Computed values

crystal & space group & system & experimental value & method & remark & result \\
\hline
YNi3Ga2 & P6/mmm & - & - & DFT (r2SCAN) & - & resistivity ρ at 300 K 22.0 μΩ cm \\
zinc sulfide (ZnS) & P3m1 & under biaxial strain of +0.8% in the (0001) plane & unstrained ZnS (16-layer polytype, P63mc): volume 19.78 Å³/atom (diffraction) & DFT-PBEsol & - & V/N 19.4 Å3/atom \\
BaRh(BO$_3$)$_2$ & R$\bar{3}$ & - & - & DFT (r2SCAN) & - & ΔE$_{hull}$ 94 meV/atom; cohesive energy (E$_{coh}$) 5.92 eV per atom; mass per unit volume 4.79 g/cm^3 \\
Na$_2$PdP$_2$O$_7$ & C2/c & at T = 300 K & - & DFT (r2SCAN) & - & a-axis phonon thermal conductivity κ$_{ph}$ 2.1 W/m-K; lattice thermal conductivity along [010] 1.5 W/m-K; κ$_L$ along c 2.3 W/m-K \\
Mo3Se4S2 & P3m1 & - & - & r²SCAN with spin–orbit coupling & The undoped crystal's own electrons and holes change the coefficient by 10 μV/K or more up to 10¹⁸ per cm³ at 600 K and up to 10¹⁹ at 900 K, and the second set's often at heavier doping and lower temperature too. Those values, of which some even have their sign reversed, hang on the gap, and on giving electrons and holes the same relaxation time. r2SCAN usually makes a gap too narrow. HSE06 gives these bands a gap of 0.83 eV & undoped electrical conductivity over relaxation time along the a axis at 300 K 0.00011 ×10¹⁸ per Ω m s; undoped electrical conductivity over relaxation time along the a axis at 600 K 0.048 ×10¹⁸ per Ω m s; undoped electrical conductivity over relaxation time along the a axis at 900 K 0.46 ×10¹⁸ per Ω m s; undoped electrical conductivity over relaxation time along the c axis at 300 K 1.3e-05 ×10¹⁸ per Ω m s; undoped electrical conductivity over relaxation time along the c axis at 600 K 0.0028 ×10¹⁸ per Ω m s; undoped electrical conductivity over relaxation time along the c axis at 900 K 0.022 ×10¹⁸ per Ω m s \\
TiCuGeAs & P4/nmm & - & - & DFT (r2SCAN) & - & a* − b* 1.3 \\
ordered Ba$_{0.5}$Sr$_{0.5}$Sn$_2$ & P2/m & - & - & DFT (r2SCAN) & - & mass per unit volume 5.611 g/cm^3; average nearest-neighbor distance 3.088 Å; unit-cell edge length a 5.553 Å; b 4.650 Å; unit-cell edge length c 8.021 Å; cell angle beta (conventional cell) 90.25 ° \\
melt-quenched amorphous Hf$_{0.63}$La$_{0.37}$O$_{1.815}$ & - & - & - & DFT (r2SCAN) & a learned potential made the glass & static relative permittivity ε$_r$ 21.741 \\